Compound	Symmetry	System	experiment	Theory	Result
rhombohedral lanthanum gallium oxide	R-3c	-	a = 5.579, c = 13.54 Å (high-temperature, LaAlO3 type, high-temperature phase, hexagonal axes); LaGaO3 (perovskite, Pnma): density = 7.208 g/cm³ (from unit-cell volume)	DFT (r2SCAN)	mass density 7.204 g cm⁻³; average nearest-neighbor distance ⟨dNN⟩ 2.068 Å; lattice parameter a 5.539 Å; unit cell dimension c 13.36 Å; mean distance d_avg of the 6 nearest atoms from the Ga site 1.979 Å
L10 NiCu	-	-	-	DFT (r2SCAN)	mass density 9.32 g cm⁻³; cohesive energy (E_coh) 4.19 eV/atom; density of states at the Fermi energy 0.92 per eV per atom
GeAs4Se	P3m1	-	-	r2SCAN+rVV10	net spin moment 0.00 Bohr magnetons per atom
KMnP	P4/nmm	-	-	DFT (r2SCAN)	mass density 3.04 g cm⁻³; decomposition energy ΔEd (compound minus competing phases) -133 meV atom⁻¹; cohesive energy (E_coh) 3.19 eV/atom
Li3NiF6	C2/m	-	-	r2SCAN+U	mass density 3.45 g cm⁻³; decomposition energy ΔEd (compound minus competing phases) 35 meV atom⁻¹
gallium monophosphide	-	(001) in-plane biaxial strain of -2.25%	unstrained GaP (F-43m): volume = 20.24 Å³/atom (diffraction)	DFT-PBEsol	average volume per atom 19.6 Å³ per atom
Pt2TeS	Fmmm	-	-	PET-OMAD-S (machine-learned potential)	formation energy -0.18 eV/atom
LiSi2P3	Cc	-	-	r2SCAN+rVV10	mass density 2.31 g cm⁻³; cohesive energy (E_coh) 4.01 eV/atom
caesium uranate	I4/mmm	-	-	DFT (r2SCAN)	electronic dielectric permittivity εel (r2SCAN meta-GGA) 3.80
LiSbS2	Fd-3m	-	-	r2SCAN+rVV10	net spin moment 0.00 Bohr magnetons per atom
iridium	-	-	Ir (Fm-3m): product of resistivity and mean free path = 3.8 10⁻¹⁶ Ω m² (film, 295 K, by Fuchs' model, Fuchs-Sondheimer fit of resistivity against thickness)	DFT (r2SCAN)	D(E) averaged from about 0.2 eV below to about 0.2 eV above EF 0.877 states/eV per atom; mean Fermi velocity ⟨vF⟩ 8.174 10⁵ m/s; directionally averaged bare plasma frequency 10.80 eV; mean ρ0 × λ over crystal directions 3.732 10⁻¹⁶ Ω m²
Zr3AsSe3	P6_3/m	-	-	DFT (r2SCAN)	majority-minus-minority spin polarisation of the current 0.0 %; minimum plasma frequency over all directions 1.38 eV; free-carrier plasma frequency along the direction where it is highest 2.43 eV; resistivity scaling figure of merit ρ0 × λ 39.0 10⁻¹⁶ Ω m²; (ρλ)_min (best transport axis) 20.7 10⁻¹⁶ Ω m²; ρλ along the worst axis 70.3 10⁻¹⁶ Ω m²